First-principles data

When BiPt2O4 (I41/a) is calculated with r²SCAN, the volume per atom is 12.7 Å³/atom. We ran r²SCAN on Ba2Zn2SbAsF2 (P4mm) and found that its stiffness matrix element C11 is 105 GPa, its stiffness matrix element C12 is 22.7 GPa, its stiffness matrix element C13 is 35.8 GPa, its stiffness matrix element C33 is 65.2 GPa, its stiffness matrix element C44 is 24.3 GPa and its stiffness matrix element C66 is 21.5 GPa. When Y11Al2Ge8 (I4/mmm) is calculated with r²SCAN, the yttrium 4d density of states at the Fermi energy per eV per yttrium atom is 0.51, the aluminum 3p density of states at the Fermi energy per eV per aluminum atom is 0.30, the germanium 4s density of states at the Fermi energy per eV per germanium atom is 0.008 and the germanium 4p density of states at the Fermi energy per eV per germanium atom is 0.12. We ran HSE06+BSE on KBa2BiO5 (Immm) and found that its electron–hole binding energy of the lowest direct excitonic state is 0.948 eV. When Y3Si4(1 0 0) surface (Cmcm) (top layer Y3Si4, then Y3Si4) is calculated with r²SCAN, the E_vac − EF is 3.23 eV. We ran HSE on SrCu2O3 (Cmmm) ([001] axis strained by +3%, remaining dimensions unchanged) and found that its DOS within ~0.2 eV of EF is 0.193 states/eV per atom. When the point defect N_O in Zn2SnO4 (P4122) (on the 8d position, fractional coordinates 0.26, 0.48, 0.99) is calculated with r2SCAN with HSE06 band edges, the no. of unpaired electrons for defect charge +1 is 0.00, the no. of unpaired electrons for defect charge 0 is 1 and the no. of unpaired electrons for defect charge -1 is 0.00. We ran HSE on the point defect V_N in Ti3O3N2 (Cmcm) and found that its transition level ε(3+/+) measured from the VBM is 2.11 eV and its transition level ε(3+/+) measured down from the CBM is 0.63 eV. When Fe2PdO5 (C2/c) is calculated with r2SCAN+U, the theoretical electronic band gap is 0.90 eV. When Ba3Au3Ga (C2/m) is calculated with r²SCAN, the free-carrier plasma frequency is 2.28 eV, the RMS Fermi velocity is 3.20 ×10⁵ m/s, the ρ0λ product is 32.7 ×10⁻¹⁶ Ω m², the min. plasma freq. is 1.76 eV, the maximum plasma energy ħω_p is 2.57 eV and the electrical resistivity times electron mean free path (ρ·λ) for transport along the best axis is 26.7 ×10⁻¹⁶ Ω m². When In(101) on Sn-ended Zr2SnC(0001) (211 MAX structure) is calculated with r2SCAN+rVV10, the work of separation is 1.42 J m⁻², the work of adhesion Wad (at most 2γ_metal) is 1.03 J m⁻², the Young's contact angle is 0 degrees and the film–substrate separation is 2.94 angstrom. When LuVO4 (Cmcm) is calculated with HSE06+BSE (remark: doubtful), the electron–hole binding energy of the lowest direct excitonic state is 1.566 eV, the spectral position of the lowest-energy bright exciton is 3.548 eV and the n(589 nm) with excitonic effects is 2.051. We ran r²SCAN on CaCoZn (Cm) and found that its bulk modulus B0 is 60 GPa. We ran HSE on RbNiPO4 (R-3) and found that its maximum absolute site-projected moment within Ni spheres is 1.74 Bohr magnetons. When Ca2ZnN2(001) with a SnO(001) overlayer is calculated with r2SCAN+rVV10 with HSE06 band edges, the valence-band edge of SnO above that of Ca2ZnN2 is -0.16 eV and the conduction-band edge of SnO above that of Ca2ZnN2 is -1.51 eV. We ran the RPA on the volume (on PBEsol's orbitals) on KNa(OH)2 (I4/mcm) and found that its RPA equilibrium volume is 11.93 Å³/atom. We ran r2SCAN+rVV10 on C5H7N3OS (P-1) and found that its EFG tensor eigenvalue Vzz for O is 15.8 ×10²¹ V/m², its quadrupole asymmetry parameter for oxygen is 0.92, its O quadrupolar coupling magnitude is 9.80 MHz, its highest NQR transition frequency for O is 2.63 MHz, its EFG tensor eigenvalue Vzz for S is -22.2 ×10²¹ V/m² and its quadrupole asymmetry parameter for sulfur is 0.83. When Hf2PTe2 (C2/m) is calculated with BEEF-vdW, the volume per atom is 25.7 Å³/atom. We ran r²SCAN on Zr5Ge2Bi2 (Cmce) and found that its zirconium 4d occupation number per atom is 3.2, its occupied Zr 4d band center relative to the Fermi level is -2.08 eV, its germanium 4s occupation number per atom is 1.3, its occupied Ge 4s band center relative to the Fermi level is -9.28 eV, its germanium 4p occupation number per atom is 3.0 and its occupied Ge 4p band center relative to the Fermi level is -3.25 eV. We ran r2SCAN shifted to the HSE06 gap on MgFeB14 (Imma) and found that its theoretical offset of the absorption onset above the band gap is 0.30 eV, its threshold energy for direct absorption of 10 per micrometer is 1.98 eV, its coefficient of direct absorption for 589 nm light is 14 per μm and its theoretical maximum power conversion efficiency of a 0.5 μm thick solar cell from direct absorption is 21.8 %. We ran MS0 on CsHg2GaSe4(1 0 0) surface (I222) (slab thickness = 13.3 Å) and found that its surface IP is 5.54 eV. We ran r²SCAN on Ti5Ta2Pd (Fmm2) and found that its Pd quadrupolar coupling magnitude is 18.9 MHz and its highest NQR transition frequency for Pd is 5.01 MHz. When Ra2ScIrO6 (Fm-3m) is calculated with HSE, the maximum absolute site-projected moment within Ir spheres is 0.90 Bohr magnetons and the maximum absolute site-projected moment within O spheres is 0.12 Bohr magnetons. We ran r2SCAN + spin-orbit coupling on negative charge carriers (e⁻) in LiBiO2 (Ibam) and found that its thermoelectric power (TEP) at 900 K with doping of 1e+18 per cubic centimetre is -680 μV K⁻¹, its thermoelectric power (TEP) at 900 K with doping of 1e+19 per cubic centimetre is -481 μV K⁻¹, its thermoelectric power (TEP) at 900 K with doping of 1e+20 per cubic centimetre is -284 μV K⁻¹ and its thermoelectric power (TEP) at 900 K with doping of 1e+21 per cubic centimetre is -97 μV K⁻¹. When LaPd2Ga3 (P6/mmm) is calculated with GGA-PBEsol, the resistivity ρ at 300 K is 18.6 micro-ohm cm. We ran OFR2 on MnPd (P4/mmm) and found that its volume per atom is 14.1 Å³/atom. In the lab, it shows a volume of 14.84 Å³/atom (diffraction). We ran r²SCAN on VNi15Sn4 (P4/mmm) and found that its free-carrier plasma frequency is 1.78 eV, its RMS Fermi velocity is 2.64 ×10⁵ m/s, its ρ0λ product is 42.5 ×10⁻¹⁶ Ω m², its min. plasma freq. is 1.35 eV, its maximum plasma energy ħω_p is 1.96 eV and its electrical resistivity times electron mean free path (ρ·λ) for transport along the best axis is 34.3 ×10⁻¹⁶ Ω m². When Pb2Ti3O8(1 0 0) surface (C2/m) (top layer Pb, then O) is calculated with r2SCAN+rVV10, the isotropic surface stress f (tensile positive) is 0.7 N/m. We ran r2SCAN+rVV10 on a V2AlC(0001)/As2Se3(010) stack (remark: this method failed a lab check: work of separation) and found that its work of separation is 3.34 J m⁻². We ran r2SCAN shifted to the HSE06 gap on Cu2Te2O5Cl2 (P-4) and found that its ordinary refractive index at 589 nm is 2.00 and its refractive index along the c axis at 589 nm is 2.14. We ran r²SCAN on MnSi2(1 1 1) surface (C2/m) (ISPIN = 1) and found that its surface energy γ is 2.06 J m⁻². When C11H11NO5Zn (P21) is calculated with r2SCAN+rVV10, the vertical distance between the top and bottom atoms of a layer is 9.33 angstrom, the basal spacing of the crystal is 7.98 angstrom and the d_min (interlayer, atom to atom) is 1.64 angstrom.